DFT (r2SCAN) predicts that Ti2ZnN (space group P63/mmc) has a density of 5.59 g/cc, an energy above the convex hull of competing phases of 39 meV atom⁻¹, an energy of cohesion of 5.05 eV per atom and an electronic DOS g(E_F) of 0.47 per eV per atom.

DFT (PBE) gives MgCdZnTe3 (space group Imm2) a calculated band-gap energy of 1.34 eV.

hybrid DFT (HSE06) gives KNbO3 (space group R3m) a calculated direct band gap of 4.11 eV.

DFT (PBEsol) predicts that Co3Pd3Sb2 (space group P4mm, tetragonal) (on the lattice of Co3Ni3Sb2) has a calculated band-gap energy of 0.00 eV.

DFT (r2SCAN) predicts that LiIn2 (space group F-43m) has a density of 5.23 g/cc, an energy above the convex hull of competing phases of 52 meV atom⁻¹, an energy of cohesion of 2.34 eV per atom and an electronic DOS g(E_F) of 0.39 per eV per atom.

hybrid DFT (HSE06) predicts that Cs2ZnPdF6 (space group I4/mmm, tetragonal) has a calculated direct band gap of 3.65 eV.

hybrid DFT (HSE06) predicts that Hg2UO4 (space group C2/m, monoclinic) has a calculated band-gap energy of 2.03 eV.

rev-vdW-DF2 gives ordered Sn0.5Ge0.5F2 (space group C2, monoclinic) a volume per atom of 16.9 A^3/atom.

DFT (r2SCAN) predicts that TiIrAl (space group I4mm, tetragonal) has an electronic density of states near the Fermi level (within about 0.2 eV) of 0.741 states/eV per atom, a mean Fermi velocity ⟨v_F⟩ of 2.596 10⁵ m/s, a G_Hill of 85.10 GPa, a polycrystalline Young's modulus (Hill) of 220.4 GPa, a C11 of 326.8 GPa and a C12 of 97.36 GPa.

DFT (PBE) predicts that Fe5Sb4 (space group P63/mmc) has a net magnetization of 0.34 μB/atom.

DFT (PBEsol) predicts that Co2P (space group Fm-3m) has an intraband plasma frequency ω_p (isotropic average) of 5.797 eV, a ρ_0λ averaged over transport directions of 8.128 10⁻¹⁶ Ω m², a Poisson's ratio ν_H in the Hill approximation of 0.296, a polycrystalline longitudinal elastic wave velocity v_l of 7.356 km s⁻¹, a transverse sound velocity v_t of the polycrystalline aggregate of 3.962 km s⁻¹ and a Debye temperature from elastic wave velocities of 591.8 K.

hybrid DFT (HSE06) gives LuAlO3 (space group P63/mmc, hexagonal) a calculated direct band gap of 5.66 eV and a density of 7.32 g/cc. Experimentally, LuAlO3 (perovskite, Pnma) has a density of 8.34 g/cm³ (single crystal).

DFT (r2SCAN) predicts that Ba2RuH4 (space group I4/mmm, tetragonal) has a net magnetization of 0.00 μB/atom.

RPBE+D3 gives zinc-blende GaP (space group F-43m, cubic) a volume per atom of 21.1 A^3/atom. When it is measured, the volume is 20.24 Å³/atom (diffraction).

DFT (PBE) predicts that zinc-blende AlAs (space group F-43m) (+0.75% biaxial strain in the (110) plane) has a minimum optical phonon frequency ω_min at the Γ point (imaginary modes negative) of 339.8 cm^-1.

r2SCAN+rVV10 gives defect chalcopyrite CdGa2Se4 a total (electronic + ionic) dielectric constant of 9.8. When CdGa2Se4 (I-4) is measured, the static permittivity is 8.2 (along c).

DFT (PBE) predicts that ordered Zr0.5Ti0.5ClF (space group P-3m1, trigonal) (2 + 2 superlattice) has a calculated band-gap energy of 0.00 eV.

revPBE gives zinc-blende ZnS (space group F-43m) a calculated smallest valence-to-conduction band gap at the same k-point of 2.343 eV. Experimentally, ZnS (F-43m) has a band gap of 3.8 eV (cubic, single crystal).

GW (G₀W₀@PBE) gives cubic BAs (space group F-43m, cubic) (-3% biaxial strain in the (001) plane) a calculated band-gap energy of 1.36 eV. Experiment gives unstrained BAs (cubic, F-43m) a band gap of 1.81 eV.

r2SCAN+D3 gives Br (space group I4/mmm, tetragonal) a density of 4.66 g/cc, an energy above the convex hull of competing phases of 217 meV atom⁻¹ and an electronic DOS g(E_F) of 0.42 per eV per atom. Experiment gives Br2 (orthorhombic, Cmce) a density of 4.05 g/cm³ (123 K).

RPBE predicts that rutile-type SiO2 has a calculated band-gap energy of 5.40 eV. When it is measured, the optical gap is 8.75 eV (single crystal, 290 K, optical absorption threshold).

DFT (PBEsol) predicts that Nb2MoSi2 (space group P4/mbm, tetragonal) has a thermal pressure coefficient at 300 K (PBEsol) of 4.45 MPa/K.

DFT (r2SCAN) predicts that Li2Hg2Te3 (space group Imm2) has a net magnetization of 0.00 μB/atom.

DFT (r2SCAN) predicts that LiRh2Sn (space group Fm-3m, cubic) has a formation energy from the elements of -0.59 eV per atom.